r²SCAN run on ordered W₀.₂₅Mo₀.₇₅ (Fm3̄m) finished: plasma frequency = 7.37 eV, rms Fermi velocity = 8.06 ×10⁵ m/s, resistivity times mean free path = 7.77 ×10⁻¹⁶ Ω m²
HSE06 run on AlN (P4₂/mnm) finished: computed least direct gap = 5.20 eV; vs experimental value: AlN (F-43m): smallest direct gap 5.93 eV (film, spectroscopic ellipsometry)
r2SCAN+rVV10 run on MnHfSe₄ (P2/m), for T = 300 K finished: frequency below which heat is carried (50%) = 39 cm-1, frequency below which heat is carried (90%) = 94 cm-1
r²SCAN run on Cu₂ZnSiSeS₃ (Pc), elements: metals finished: energy of the cheapest swap of two unlike atoms = 0.25 eV
r²SCAN run on La2Ni3ZnGe4 (P-4m2) finished: field gradient Vzz (La) = 4.92 ×10²¹ V/m², field gradient's asymmetry (La) = 0.60, quadrupole coupling size (La) = 24.5 MHz, highest NQR line (La) = 5.05 MHz, field gradient Vzz (Zn) = -1.92 ×10²¹ V/m², field gradient's asymmetry (Zn) = 0.00
HSE06 with spin–orbit coupling run on monoclinic ZrO₂ (P2₁/c), holes finished: Seebeck coefficient at 600 K (doping 1e+18 per cm³) = 748 μV/K, Seebeck coefficient at 600 K (doping 1e+19 per cm³) = 550 μV/K, Seebeck coefficient at 600 K (doping 1e+20 per cm³) = 352 μV/K, Seebeck coefficient at 600 K (doping 1e+21 per cm³) = 156 μV/K
r2SCAN+rVV10 run on CsRb2Sb2Cl9 (P-3m1) finished: electrons per atom (filled shells, Cs 5p) = 6.0, band centre from the valence band top (filled shells, Cs 5p) = -7.91 eV, electrons per atom (filled shells, Rb 4p) = 6.0, band centre from the valence band top (filled shells, Rb 4p) = -10.67 eV, electrons per atom (filled shells, Sb 5s) = 1.9, band centre from the valence band top (filled shells, Sb 5s) = -7.82 eV
r2SCAN with spin–orbit coupling run on Co₆NiAs₄ (P6̄m2) finished: orbital moments (spins along a, Ni) = 0.048 μB
r²SCAN run on RbGe3TaO9 (P-6c2) finished: electron Frohlich coupling = 2.64, electron polaron binding = 168 meV, electron polaron mass = 1.0 m_e, hole Frohlich coupling = 7.55, mean longitudinal polar phonon = 61 meV
PBEsol run on Ru₂Ir₉Co (P4/mmm) finished: lattice constant a = 3.795 Å, lattice constant c = 11.38 Å, density = 20.18 g/cm³, mean distance to the nearest neighbour = 2.670 Å, shortest distance from Co to its first shell of neighbours = 2.666 Å, longest distance from Co to its first shell of neighbours = 2.683 Å
r2SCAN+U+rVV10 run on CsMn₂Br₆ (C2/m) finished: site moments (Mn) = 4.32 μB
r²SCAN run on hexagonal BN, H–N complex (Hᵢ–N_B) (remark: the host may rearrange around N_B–H_i(-1)) finished: binding energy (positive if they attract) (N_B(0) + H_i(-1) → N_B–H_i(-1)) = 1.11 eV
r²SCAN run on ordered Al₀.₂₅In₀.₇₅O (Amm2) finished: highest zone-centre vibration of the computed cell = 655.1 cm⁻¹, energy of mixing from InO and AlO in the I4/mmm structure = -20.86 meV/atom
r²SCAN run on AuPO₄ (C2/c), for T = 300 K finished: lattice thermal conductivity = 12 W/(m K), isotopically pure lattice thermal conductivity = 12 W/(m K), lattice thermal conductivity in 100 nm grains = 6.8 W/(m K), lattice thermal diffusivity = 6.3 mm²/s, isochoric heat capacity = 1.91 MJ/(m³ K), heat capacity weighted anharmonic linewidth percent of frequency = 1.3
r²SCAN run on Y₃Ni₃Ga₈ (C2/m) finished: formation energy = -0.60 eV per atom
r2SCAN+rVV10 run on Cs₃Y₂I₉ (P6₃/mmc) (remark: has imaginary modes; without LO-TO splitting) finished: highest zone-center phonon = 201 cm⁻¹